DFT results

Compound; Symmetry; Case; Method; Remark; Result; experimental value
FeGe5N6O3; P1; mid pair; r²SCAN+rVV10; doubtful: it includes the strain energy of another functional's geometry; E_int of the pair (< 0 for attraction) -0.015 eV; -
CaAsP2; P-1; -; r2SCAN meta-GGA; -; "r.m.s. amplitude of vibration of calcium parallel to the a axis at 298 K 0.094 angstrom; root-mean-square displacement of calcium atoms along b at 298 K 0.112 angstrom; root mean square atomic displacement (Ca, ∥ c, 298 K) 0.113 angstrom; r.m.s. amplitude of vibration of arsenic parallel to the a axis at 298 K 0.092 angstrom; root-mean-square displacement of arsenic atoms along b at 298 K 0.098 angstrom; root mean square atomic displacement (As, ∥ c, 298 K) 0.098 angstrom"; -
P-3m1 MgCl2(0001) on Pnnm FeP2(010); -; -; r²SCAN+rVV10; -; "work of separation per unit area 0.207 J m⁻²; minimum interfacial distance 3.49 angstrom; interface dipole potential -0.0993 eV"; -
(1 0 -2)-oriented Ba2SnSb3 surface; Pm; -; r²SCAN+rVV10; -; surface energy σ 0.47 J m⁻²; -
ordered Hf0.7Zr0.3; Immm; -; r2SCAN meta-GGA; -; "average Bader volume per Hf atom 23.1 Å3; average Bader volume per Zr atom 21.1 Å3"; -
LiBrF4; I-4; -; HSE06 hybrid DFT; -; "calculated direct gap Eg^dir 5.32 eV; calculated electronic band gap Eg with SOC included 5.19 eV"; -
rhombohedral Bi2Te2S(0001) deposited on monoclinic HfZrO4(001) [ferroelectric hafnia (100)]; -; -; r²SCAN+rVV10; -; "work of separation per unit area 0.33 J m⁻²; minimum interfacial distance 3.24 angstrom; interface dipole potential -0.50 eV"; -
Nb6Mo3Fe; P2_1/m; -; r2SCAN meta-GGA; -; "average Bader volume per Nb atom 15.8 Å3; average Bader volume per Mo atom 18.4 Å3; average Bader volume per Fe atom 15.6 Å3"; -
HgTi2Br6; C2/m; -; r²SCAN+U+rVV10; -; "hull distance 83 meV/atom; ρ 4.04 g/cm^3; ΔHf (incl. SOC) -1.176 eV/atom"; -
AlN; -; complex of titanium substituting for aluminum and sulfur substituting for nitrogen (Ti_Al–S_N); HSE06 hybrid DFT; -; "net spin moment at charge +2 0 μB; net spin moment at charge +1 1 μB; net spin moment at charge 0 2 μB"; -
(2 0 -1)-oriented Er3CuGa3 surface; C2/m; -; r2SCAN meta-GGA; -; surface energy σ 0.99 J m⁻²; -
Na4Ge2Se5; P-1; (001) surface, ending in half a plane of Na over Se; r²SCAN+rVV10; -; surface energy σ 0.39 J m⁻²; -
C10H19NO; P2_1; -; r²SCAN+rVV10; -; heat of formation -0.22 eV/atom; -
alpha-NaAlH4; -; -; r2SCAN meta-GGA; -; "lattice constant a 4.956 angstrom; unit-cell parameter c 11.04 angstrom"; a = 5.021, c = 11.346 Å (diffraction)
MnInVF6; C2; -; r²SCAN+U; -; "NN V–F separation 1.91 angstrom; NN Mn–F separation 2.11 angstrom; NN In–F separation 2.66 angstrom"; -
Cs2NaNdBr6; Fm-3m; -; r²SCAN+rVV10; -; mean atomic volume 36.8 A^3/atom; -
Rb2(OH)Br; P2_1/m; hydrogen self-interstitial (H_i); r²SCAN+rVV10 with HSE06 band edges; -; "donor level (+1/0) above Ev 3.49 eV; donor level (+1/0) below Ec 1.56 eV"; -
Sr2FeO3Cl; P4/nmm; calculated at 300 K; r²SCAN+U; -; "wavenumber below which modes carry 50% of the heat in a polycrystal with 100 nm grains 85 1/cm; wavenumber below which modes carry 90% of the heat in a polycrystal with 100 nm grains 335 1/cm"; -
Pd2InO4; I4_1/a; -; r2SCAN meta-GGA; -; "EFG tensor eigenvalue Vzz for In 12.0 ×10²¹ V/m²; asymmetry parameter of the electric field gradient at In 0.00; In quadrupolar coupling magnitude 224 MHz; highest In NQR frequency 37.3 MHz; EFG tensor eigenvalue Vzz for O -7.42 ×10²¹ V/m²; asymmetry parameter of the electric field gradient at O 0.37"; -
monoclinic wolframite ScNbO4; -; -; DFT (PBEsol); -; effective mass of electrons 1.67 m0; -
Y11AlW12O48; Cm; -; r²SCAN+U; the magnetic order is undecided; "highest magnetic moment on any atom 0.43 μB; Js 0.15 T; FM stabilisation energy against the most favourable competing order 0.0 meV per magnetic atom"; -
CsGdO2; R-3m; -; r2SCAN meta-GGA; -; "hull distance 0.0 meV/atom; E_coh 5.40 eV/atom; ρ 6.99 g/cm^3"; -
CrTiN; P4/nmm; double counting: following, bands: r2scan, kelvin: 600; r²SCAN+DMFT at 600 K, paramagnetic; -; "calculated paramagnetic-phase band gap from dynamical mean-field theory 0.0 eV; DFT+DMFT mass enhancement factor 1.30; linear specific-heat coefficient γ (DMFT, per f.u.) 5.0 mJ/(mol K²); largest screened local moment along one axis from paramagnetic DMFT 0.30 μB; largest equal-time local moment along one axis in DMFT 1.93 μB"; -
Bi12NiO20; C2; -; HSE06 hybrid DFT; -; "magnitude of the largest Ni magnetic moment within atomic spheres 2.01 μB; magnitude of the largest O magnetic moment within atomic spheres 0.49 μB"; -
V2Cu3Sb4; P63/mmc; -; r2SCAN meta-GGA; -; "EFG tensor eigenvalue Vzz for Cu -2.51 ×10²¹ V/m²; asymmetry parameter of the electric field gradient at Cu 0.30; Cu quadrupolar coupling magnitude 13.3 MHz; highest Cu NQR frequency 6.76 MHz"; -
MgLa3O; Pm-3m; at 1 GPa; HSE06 hybrid DFT; -; calculated band-gap energy 0.00 eV; -
(1 0 0)-oriented ordered Hf0.5Zr0.5Ga surface; I-4m2; 9.6 Å thick film; r2SCAN meta-GGA; -; surface energy σ 2.15 J m⁻²; -
(1 0 1)-oriented Sr9La6Al6Re4O35 surface; Immm; -; r2SCAN meta-GGA; -; surface ionization energy 2.97 eV; -
ordered Cd0.8Zn0.2Se; R3m; cadmium on the zinc site (Cd_Zn), at the defect's most favorable μ limit; r²SCAN+rVV10 with HSE06 band edges; Its formation energy is below zero at every Fermi level, so either the crystal takes up this defect in bulk, or a competing phase that would limit it isn't listed; formation energy (charge 0, Fermi level at VBM) -0.24 eV; -
HfNiGe; F-43m; -; r2SCAN meta-GGA; -; "maximum phonon frequency 274 1/cm; frequency of the highest longitudinal optical (LO) mode at the Γ point 274 1/cm; first moment of the normalized phonon density of states 184 1/cm; equivalent Debye temperature for the first phonon frequency moment 352 K; maximum phonon gap width Δω_max 19 1/cm; zero-point energy correction 34.2 meV/atom"; -
ordered BaIn0.5Ga0.5; Amm2; -; r2SCAN meta-GGA; -; "interband contribution to ε2 at 0.5 eV 37; interband contribution to ε2 at 0.75 eV 34; interband contribution to ε2 at 1 eV 19; interband contribution to ε2 at 1.25 eV 17; interband contribution to ε2 at 1.5 eV 21; interband contribution to ε2 at 2 eV 13"; -
MgSn2PbTe4; P2/m; cell parameters taken from MgSn2CdTe4; DFT (PBEsol); -; "mean NN distance 3.022 angstrom; mean Pb-site bond distance (CN = 6) 3.108 angstrom"; -